Simulation summary

When RuRh2Zn [P4/mmm] is calculated with DFT-r2SCAN, the bare Drude plasma energy is 5.90 eV, the smallest eigenvalue of the unscreened plasma frequency tensor is 4.69 eV, the localized surface plasmon resonance quality factor −ε1/ε2 at 633 nm is 0.35, the total solar absorptance of an opaque surface is 26 %, the daylight transmission at 10 nm thickness is 10 % and the width of the hyperbolic frequency range is 0.00 eV.
We ran DFT-r2SCAN on Eu6TeO12 [R-3] and found that its crystallographic density Dx is 7.48 g/cm3, its signed distance to the hull of all other phases (positive above) is -61 meV/atom and its E_coh is 5.44 eV atom⁻¹.
We ran r2SCAN+rVV10 on Na3AgU2Te6 [C2/m] and found that its formation energy from the elements is -0.95 eV atom⁻¹.
We ran DFT-HSE06 on a substitutional Si impurity at the N site in Ba2CaC6O6N6 [R-3] and found that its (0/-) level relative to the valence band maximum is 3.45 eV and its (0/-) level's depth below the conduction band minimum is 2.58 eV.
We ran r2SCAN+rVV10 on the CdSnAs2(110) [I-42d]/GaSb(110) [F-43m] heterojunction (remark: not checked against measurements) and found that its barrier height for holes going from the film to the substrate is -0.56 eV and its barrier height for electrons going from the substrate to the film is -0.85 eV.
We ran DFT-r2SCAN on Ba2Pt2Ga [C2/c] and found that its theoretical energy gap including spin-orbit interaction is 0.00 eV.
We ran DFT-HSE06 on Ca8Mg5Fe2Si16O48 [C2] and found that its max abs(m) in Fe atomic spheres is 4.06 Bohr magnetons.
When La6Bi3PSe2 [C2/m] is calculated with DFT-PBEsol, the frequency of the lowest Γ-point optical mode (negative values denote imaginary frequencies) is 44.44 1/cm.
We ran DFT-r2SCAN on a (01-12)-oriented Rb2SrCr2O8 surface [R-3m] (O termination above Rb, from the bulk band edges) and found that its E_vac − E_VBM is 6.96 eV.
When CrCoAl5 [P4/mmm] is calculated with DFT-r2SCAN, the cobalt electric field gradient (Vzz) is 2.58 ×10²¹ V/m², the asymmetry parameter of the electric field gradient at Co is 0.00, the Co quadrupolar coupling constant CQ (absolute value) is 26.2 MHz and the highest ν_NQR(Co) is 5.61 MHz.
When Y10PN [P2/m] is calculated with DFT-r2SCAN, the atomic volume is 29.3 Å^3/atom.
We ran DFT-r2SCAN on antiperovskite Nd3InN [Pm-3m] and found that its average second-order on-site IFC of Nd atoms is 100 N/m, its average second-order on-site IFC of In atoms is 59 N/m and its average second-order on-site IFC of N atoms is 108 N/m.
We ran GW (G₀W₀@r2SCAN) on GaAl2P2As [Imm2] and found that its theoretical band gap is 2.23 eV.
When kesterite Cu2ZnSnSe4 [I-4] is calculated with DFT-r2SCAN, the modulus of hydrostatic compression is 64.1 GPa.
When Fe2BiSbO8 [Immm] is calculated with DFT (LDA) (remark: not the ground state; doubtful: it includes the strain energy of another functional's geometry), the formation energy from the elements is -1.37 eV atom⁻¹.
When CuAu(101) on an YF3(010) (β-YF3 structure) substrate is calculated with r2SCAN+rVV10, the equilibrium interfacial distance d0 is 2.61 Å.
When InHf4N3 [P63/mmc] is calculated with DFT-r2SCAN, the shear modulus is 122 GPa, the Young's modulus E is 304 GPa, the ν is 0.24, the crystallographic density Dx is 12.8 g/cm3, the modulus of hydrostatic compression is 197 GPa and the universal elastic anisotropy (AU) is 0.08.
When YIr (Pm-3m) is measured, the formation enthalpy is -132 kJ/mol (powder, direct synthesis calorimetry at 1473 K). When B2 YIr is calculated with DFT-PBE, the formation energy from the elements is -0.79 eV atom⁻¹.
We ran r2SCAN+U on Ce3PuO4Cl4 [P4mm] and found that its total magnetic moment per atom is 0.67 μ_B/atom.
We ran DFT-PBEsol on Ta8Ni3C [P422] and found that its formation energy from the elements is -0.19 eV atom⁻¹.
We ran r2SCAN+rVV10 on TiSi2(010) [Cmcm]/MnPd(001) [P4/mmm] and found that its interfacial work of separation is 3.19 J m⁻², its shortest interfacial contact distance is 2.43 Å and its work function of the film minus that of the substrate is 0.861 eV.
We ran r2SCAN+U on Ba4FeRuO8 [Cmmm] (at 300 K) and found that its κL,a is 5.5 W/m·K, its lattice thermal conductivity κl in the b direction is 4.1 W/m·K and its κph ∥ c is 5.4 W/m·K.
When Pb2Te3 [C2/c] is calculated with r2SCAN+rVV10, the energy above the convex hull is 78 meV/atom, the E_coh is 3.06 eV atom⁻¹, the crystallographic density Dx is 7.78 g/cm3 and the ΔHf (incl. SOC) is -0.249 eV atom⁻¹.
Measurements on CaBr2 (Pnnm) find a = 6.584, b = 6.871, c = 4.342 Å (diffraction, on the paper's own axes). We ran rVV10 on CaCl2-type CaBr2 [Pnnm] and found that its cell parameter a is 6.520 Å, its lattice parameter b is 6.945 Å and its length of lattice vector c is 4.317 Å.